Computed values

Rb2MgPu2Se6 in C2/m / HSE06 / computed minimum direct band gap: 1.35 eV
Ag3TcCl7 in Cm / HSE06 / computed minimum direct band gap: 2.02 eV
AgW(PO4)2 in C2/m / HSE06 / computed minimum direct band gap: 1.84 eV
Rb5KO3 in P2/m / HSE06 / computed minimum direct band gap: 2.83 eV / computed fundamental gap including spin–orbit effects: 2.79 eV
InGa3O6 in Cm / HSE06 / computed minimum direct band gap: 3.57 eV / computed fundamental gap including spin–orbit effects: 3.31 eV; vs observed: (In0.25Ga0.75)2O3 (alloy): band gap 4.55 eV (film); In0.5Ga1.5O3 (alloy, monoclinic beta-Ga2O3 type (dominant), C2/m): band gap 4.55 eV (film)
LiPbLaSe3 in P21/m / HSE06 / computed minimum direct band gap: 2.31 eV / computed fundamental gap including spin–orbit effects: 2.07 eV / computed smallest direct gap including spin–orbit coupling (SOC): 2.12 eV
BiCdNpO6 in P-31c / HSE06 / computed minimum direct band gap: 2.04 eV / computed fundamental gap including spin–orbit effects: 1.72 eV / computed smallest direct gap including spin–orbit coupling (SOC): 1.72 eV
NaUO2(AsO4) in P-1 / r2SCAN / computed minimum direct band gap: 2.47 eV / computed fundamental gap including spin–orbit effects: 2.24 eV
SrLaSi4N7 in P6_3mc / HSE06 / computed minimum direct band gap: 3.81 eV / computed fundamental gap including spin–orbit effects: 3.66 eV
SrAl2Ge2O8 in P-3 / HSE06 / computed minimum direct band gap: 5.86 eV / computed fundamental gap including spin–orbit effects: 5.73 eV / volumetric mass density: 3.61 g/cm3 / energy above the lowest-energy combination of other phases: -14 meV atom⁻¹
Li2Cd2TeO6 in C2/m / r2SCAN / computed minimum direct band gap: 2.60 eV / computed fundamental gap including spin–orbit effects: 2.34 eV
Ba2CePaS6 in P21/c / HSE06 / computed minimum direct band gap: 2.93 eV
C9H9N3O5 in P21 / HSE06 / computed minimum direct band gap: 3.24 eV / computed fundamental gap including spin–orbit effects: 3.22 eV
Li2CaSnGeTe4 in Cm / r2SCANh / computed minimum direct band gap: 1.46 eV / computed fundamental gap including spin–orbit effects: 1.36 eV / volumetric mass density: 4.90 g/cm3 / energy above the lowest-energy combination of other phases: 59 meV atom⁻¹
(NH4)2TiF6 in P-3m1 / HSE06 / computed minimum direct band gap: 7.19 eV / computed fundamental gap including spin–orbit effects: 7.18 eV
CsRa2I5 in Immm / HSE06 / computed minimum direct band gap: 4.07 eV / computed fundamental gap including spin–orbit effects: 3.82 eV / computed smallest direct gap including spin–orbit coupling (SOC): 3.82 eV
Na4CuAgP2 in C2/m / HSE06 / computed minimum direct band gap: 1.41 eV / computed fundamental gap including spin–orbit effects: 1.34 eV
CsNbB2O6 in Pmn2_1, on the r2SCAN structure / G0W0 from r2SCAN / computed minimum direct band gap: 6.12 eV
Mn3Cr3Ti2O16 in P1 / HSE06 / computed minimum direct band gap: 2.26 eV
Rb2SrCuF6 in I4/mmm / HSE06 / computed minimum direct band gap: 4.59 eV
C6H6Cl2FeN2S2 in C2/c / HSE06 / computed minimum direct band gap: 3.00 eV
KHg2AlS4 in I222 / HSE06 / computed minimum direct band gap: 2.84 eV / computed fundamental gap including spin–orbit effects: 2.46 eV / computed smallest direct gap including spin–orbit coupling (SOC): 2.85 eV
Ba3NiRu2O9 in P-3m1 / HSE06 / computed minimum direct band gap: 2.47 eV
Mg2Si in Fm-3m / HSE06 / computed minimum direct band gap: 2.57 eV; vs observed: smallest direct gap 2.17 eV (roughly, at 77 K, by reflectivity)